Simulation summary

Q: What does r2SCAN with spin–orbit coupling give for Ni4Cu (I4/m)?
A: The μ_orb of Ni (spins ∥ c) is 0.047 μB and the Ni orbital moment for magnetization along the a axis is 0.046 μB.

Q: What does r2SCAN with HSE06 band edges give for Zr3Si2 on ZnTe(001) (remark: this method failed its lab check)?
A: The Schottky barrier to the conduction band is 0.96 eV and the Schottky barrier to the valence band is 1.00 eV.

Q: What does r2SCAN+rVV10 give for face-centered cubic Pd (111) on tetragonal MgF2 (101) (remark: this method failed a lab check: work of separation)?
A: The separation work is 0.63 J/m2.

Q: What does DFT-HSE06 give for a Sn antisite on the Tb site in Tb3CuSnS7 (P6_3, no. 173) (remark: further charges may be stable; 4f levels left out)?
A: The transition level (-/+) above Ev is 0.67 eV and the transition level (-/+) below Ec is 1.89 eV.

Task: estimate the r2SCAN+rVV10 result for ZrVSe4 (C2/m).
Answer: Vzz(Zr) -4.42 ×10²¹ V/m², EFG asymmetry (Zr) 0.73, Zr quadrupolar coupling constant CQ (absolute value) 18.8 MHz, highest NQR transition frequency for Zr 5.20 MHz, Vzz(V) -2.61 ×10²¹ V/m² and EFG asymmetry (V) 0.55

Task: estimate the DFT-r2SCAN result for HfO2 (Pbca).
Answer: shear modulus μ 107 GPa and Young's modulus E 277 GPa
Measurements on HfO2 (P21/c) find a shear modulus of 109.2 GPa (powder, sonic resonance at room temperature). Measurements on HfO2 (monoclinic, P21/c) find a Young's modulus of 240 GPa (298 K).

Task: estimate the r2SCAN with HSE06 band edges result for cobalt at the magnesium position (Co_Mg) in MgGeN2 (Cm) (site 2a at 0 0 0) (remark: further charges may be stable).
Answer: ZPL energy for electron capture by the +1 charge state 1.79 eV, E_rel (e⁻ capture at q = +1) 0.44 eV, mean energy of the phonons coupled to electron capture by a center of charge +1 75 meV, lower-bound Huang-Rhys factor for capture of an electron by the defect with charge +1 5.9 and free-to-bound emission peak (radiative electron capture, initial q = +1) 1.35 eV

Q: What does DFT-r2SCAN give for Y6P5F (C2/m)?
A: The computed energy gap is 0.0 eV.

Task: estimate the DFT-r2SCAN result for Ba3Pd2Au4 (C2/m).
Answer: interband imaginary permittivity ε″ at 0.5 eV 24, interband imaginary permittivity ε″ at 0.75 eV 7.8, interband imaginary permittivity ε″ at 1 eV 7.7, interband imaginary permittivity ε″ at 1.25 eV 12, interband imaginary permittivity ε″ at 1.5 eV 13 and interband imaginary permittivity ε″ at 2 eV 10

Task: estimate the DFT-r2SCAN result for the (0001) surface of SrCaAu4 (P6/mmm) (ending in half a plane of Sr over 2 Au).
Answer: outward relaxation of surface Sr atoms relative to the slab center -0.32 Å

Q: What does r2SCAN+D3(BJ) give for Li2InAlSe4 (I-4)?
A: The low-frequency dielectric constant is 8.

Task: estimate the DFT-HSE06 result for Hf2IrPtCu2Al2 (P-4m2) (on the lattice of Ti2IrPtCu2Al2).
Answer: computed energy gap 0.0 eV

Task: estimate the r2SCAN+U result for Ac2CoFeO6 (P4/mmm).
Answer: average QTAIM charge of Co 1.53 e, average QTAIM charge of Fe 1.90 e, average QTAIM charge of Ac 2.28 e and average QTAIM charge of O -1.33 e

Q: What does DFT-r2SCAN give for SrAg2O3 (Pmmn) (remark: has imaginary modes)?
A: The softest phonon mode frequency (negative if unstable) is -282 1/cm.

Q: What does mBJ give for HfGeO4 (I41/amd)?
A: The electron effective mass is 0.56 m_e.

Q: What does DFT-r2SCAN give for Zr2Pd2GaSb (I-42d)?
A: The centre of the most intense infrared absorption band is 195 1/cm, the integrated intensity of the strongest infrared absorption band is 353 km/mol, the total integrated IR intensity is 1134 km/mol and the maximum polar-mode LO frequency ωLO is 230 1/cm.

Q: What does HSEsol give for an isolated sheet of Ti2ZrMoSe8 (C2/m) (2 layers)?
A: The net spin moment is 0.2 μ_B/atom.

Q: What does DFT-HSE06 give for K2LiAsO4 (C2/m)?
A: The computed minimum vertical gap between the valence and conduction bands is 5.93 eV and the computed E_gap with SO coupling is 5.93 eV.

Task: estimate the DFT-r2SCAN result for Zr4CoGa3 (Pmm2).
Answer: average DOS within approximately ±0.2 eV of the Fermi level 0.651 states/eV per atom

Task: estimate the r2SCAN+rVV10 with HSE06 band edges result for cubic GeTe (111) covered by rhombohedral RbNdSe2 (0001) (remark: 4f levels left out).
Answer: VBO (RbNdSe2 relative to GeTe) -0.303 eV and CBO (RbNdSe2 relative to GeTe) 1.92 eV

Task: estimate the DFT-r2SCAN result for Sr2Rh2Sn (Fdd2).
Answer: CIE 1976 lightness 75, redness (a*) 1, b* value 2 and C*ab 2

Q: What does r2SCAN+rVV10 with HSE06 band edges give for the Au (111)–monolayer MoSSe (S side down) interface (remark: this method failed a lab check: a barrier's change between two contacts, against spectra)?
A: The Schottky barrier to the conduction band is 0.45 eV and the Schottky barrier to the valence band is 1.497 eV.

Q: What does r2SCANh give for ScV2O6 (Cm)?
A: The computed energy gap is 1.4 eV.

Q: What does DFT-r2SCAN give for TlEr2Cu3S5 (Cmcm)?
A: The energy separation ΔE to the next valence band is 0.00 eV.

Q: What does r2SCAN+rVV10 with HSE06 band edges give for vanadium at the indium position in AgIn2SbTe2 (Cmc21) (in the growth that favours it most) (remark: further charges may be stable)?
A: The formation energy E_f of the defect with charge 0 for a Fermi level at the top of the valence band is 0.97 eV, the formation energy E_f of the defect with charge -1 for a Fermi level at the top of the valence band is 1.48 eV and the formation energy E_f of the defect with charge -2 for a Fermi level at the top of the valence band is 2.58 eV.

Task: estimate the DFT-r2SCAN result for CeNi2As2 (P4/nmm).
Answer: mean Bader basin volume V_Bader of Ce 19.4 Å3, mean Bader basin volume V_Bader of Ni 12.9 Å3 and mean Bader basin volume V_Bader of As 18.7 Å3

Task: estimate the DFT-r2SCAN result for Tl2AgAlF6 (Fm-3m).
Answer: energy above hull (E_hull) 0.0 meV per atom, cohesion energy 4.19 eV per atom, ρ 7.15 g cm⁻³ and DFT+SOC formation energy -2.560 eV per atom

Task: estimate the DFT-r2SCAN result for La8Zn2Al (C2/m).
Answer: Drude plasma energy ħΩ_p 2.50 eV, square root of the mean-square Fermi velocity 2.80 ×10⁵ m/s, ρ0λ product 23.4 ×10⁻¹⁶ Ω m², minimum unscreened plasma frequency 2.30 eV, ωp,max 2.80 eV and resistivity × MFP along the best axis 19.6 ×10⁻¹⁶ Ω m²

Task: estimate the DFT-r2SCAN result for marcasite-type RuP2.
Answer: net spin moment 0.0 μ_B/atom

Task: estimate the DFT-r2SCAN result for Mg15GaTe16 (C2/m).
Answer: volume per atom 34 A^3/atom

Task: estimate the r2SCAN+rVV10 result for Ba2Au2BiAs (P-6m2).
Answer: solar absorptance of an opaque sample 57 %, visible transmittance T_vis at a film thickness of 10 nm 27 %, width of the energy range where the principal components of Re ε differ in sign 0.08 eV and average interband ε₂ between 800 and 2500 nm 8.6

Task: estimate the DFT-r2SCAN result for MoNi3 on GaN(0001).
Answer: γ_int 1.97 J/m2